Computed values

| crystal | space group | theory | remark | result | lab value |
|---|---|---|---|---|---|
| hcp Ru | No. 194 | PBEsol | - | direction-averaged CLTE at room temperature 5.817 ppm/K; thermodynamic Grüneisen parameter γth at room temperature 2.085; Cp (300 K) 23.77 J/(mol K); entropy (298.15 K) 27.43 J/(mol K) | linear thermal expansion coefficient = 6.4 10⁻⁶/K (hcp), heat capacity = 24.1 J/(mol K) (298.15 K, evaluated compilation), standard entropy = 28.9 J/(mol K) (hcp, 298 K) |
| hexagonal NW | No. 187 | PBEsol | - | direction-averaged CLTE at room temperature 8.090 ppm/K; in-plane (⊥ c) coefficient of linear thermal expansion at room temperature 5.490 ppm/K; linear thermal expansion coefficient parallel to the c axis at room temperature 13.29 ppm/K; thermodynamic Grüneisen parameter γth at room temperature 2.855; Cp (300 K) 42.78 J/(mol K); entropy (298.15 K) 47.52 J/(mol K) | - |
| NaCl-type HLi | - | PET-OMAD-S (machine-learned potential) | doubtful | direction-averaged CLTE at room temperature 11.06 ppm/K; thermodynamic Grüneisen parameter γth at room temperature 0.444; Cp (300 K) 27.56 J/(mol K); entropy (298.15 K) 18.630 J/(mol K) | linear thermal expansion coefficient = 42.6 10⁻⁶/K (298 to 373 K), heat capacity = 29 J/(mol K) (298 K), standard entropy = 20.3 J/(mol K) (298 K) |
| O8PVY2 | No. 119 | PET-OMAD-S (machine-learned potential) | - | direction-averaged CLTE at room temperature 4.662 ppm/K; in-plane (⊥ c) coefficient of linear thermal expansion at room temperature 4.036 ppm/K; linear thermal expansion coefficient parallel to the c axis at room temperature 5.913 ppm/K; thermodynamic Grüneisen parameter γth at room temperature 0.775; Cp (300 K) 213.8 J/(mol K); entropy (298.15 K) 212.4 J/(mol K) | - |
| AuInSn | No. 216 | PBEsol | - | direction-averaged CLTE at room temperature 15.70 ppm/K; thermodynamic Grüneisen parameter γth at room temperature 2.059; Cp (300 K) 76.26 J/(mol K); entropy (298.15 K) 142.71 J/(mol K); lowest optical-branch frequency at the BZ center (negative for an imaginary mode) 115.4 1/cm | - |
| CaMo2O8Sr | No. 82 | r2SCAN | - | direction-averaged CLTE at room temperature 12.04 ppm/K; thermodynamic Grüneisen parameter γth at room temperature 1.249; Cp (300 K) 229.9 J/(mol K); entropy (298.15 K) 253.1 J/(mol K) | - |
| HfO8Si2Ti | No. 119 | PBEsol | - | direction-averaged CLTE at room temperature 3.402 ppm/K; thermodynamic Grüneisen parameter γth at room temperature 0.858; Cp (300 K) 202.0 J/(mol K); entropy (298.15 K) 175.8 J/(mol K) | - |
| Pt4Si3SnTi4 | No. 215 | r2SCAN | - | direction-averaged CLTE at room temperature 6.605 ppm/K; thermodynamic Grüneisen parameter γth at room temperature 1.602; Cp (300 K) 273.1 J/(mol K); entropy (298.15 K) 333.2 J/(mol K) | - |
| WSi | P213 | PBEsol | - | direction-averaged CLTE at room temperature 6.303 ppm/K; thermodynamic Grüneisen parameter γth at room temperature 1.818; Cp (300 K) 45.36 J/(mol K); entropy (298.15 K) 55.60 J/(mol K) | - |
| La6Al2CO | Fm-3m | r2SCAN | - | direction-averaged CLTE at room temperature 8.211 ppm/K; thermodynamic Grüneisen parameter γth at room temperature 1.087; Cp (300 K) 240.7 J/(mol K); entropy (298.15 K) 391.0 J/(mol K) | - |
| CdSe | No. 36 | r2SCAN | - | direction-averaged CLTE at room temperature 3.594 ppm/K; thermodynamic Grüneisen parameter γth at room temperature 0.406; Cp (300 K) 48.22 J/(mol K); entropy (298.15 K) 86.56 J/(mol K) | CdSe (P63mc): linear thermal expansion coefficient = 3.8 10⁻⁶/K (300 K), heat capacity = 11.855 cal/(mol K) (298 K); CdSe (wurtzite (α), P63mc): standard entropy = 86.5 J/(mol K) (298.15 K) |
| chalcopyrite CdGeP2 | No. 122 | r2SCAN | - | direction-averaged CLTE at room temperature 5.448 ppm/K; thermodynamic Grüneisen parameter γth at room temperature 0.738; Cp (300 K) 89.24 J/(mol K); entropy (298.15 K) 119.56 J/(mol K) | linear thermal expansion coefficient = 3.2 10⁻⁶/K (300 K), standard entropy = 135.6 J/(mol K) |
| BeTe | No. 36 | PET-OMAD-S (machine-learned potential) | - | direction-averaged CLTE at room temperature 6.387 ppm/K; thermodynamic Grüneisen parameter γth at room temperature 0.734; Cp (300 K) 41.26 J/(mol K); entropy (298.15 K) 52.94 J/(mol K) | BeTe (F-43m): linear thermal expansion coefficient = 7.66 10⁻⁶/K (300 K, handbook value) |
| alpha-O4SiTh | - | r2SCAN | - | direction-averaged CLTE at room temperature 2.544 ppm/K; thermodynamic Grüneisen parameter γth at room temperature 0.618; Cp (300 K) 105.00 J/(mol K); entropy (298.15 K) 104.40 J/(mol K) | linear thermal expansion coefficient = 2.5 10⁻⁶/K (zircon structure, 298 to 773 K) |
| B2LuO6Sc | No. 148 | r2SCAN | - | direction-averaged CLTE at room temperature 3.671 ppm/K; thermodynamic Grüneisen parameter γth at room temperature 0.720; Cp (300 K) 159.7 J/(mol K); entropy (298.15 K) 153.7 J/(mol K) | - |
| TiOs | R-3m | PBEsol | - | direction-averaged CLTE at room temperature 5.577 ppm/K; thermodynamic Grüneisen parameter γth at room temperature 1.712; Cp (300 K) 46.02 J/(mol K); entropy (298.15 K) 55.04 J/(mol K) | - |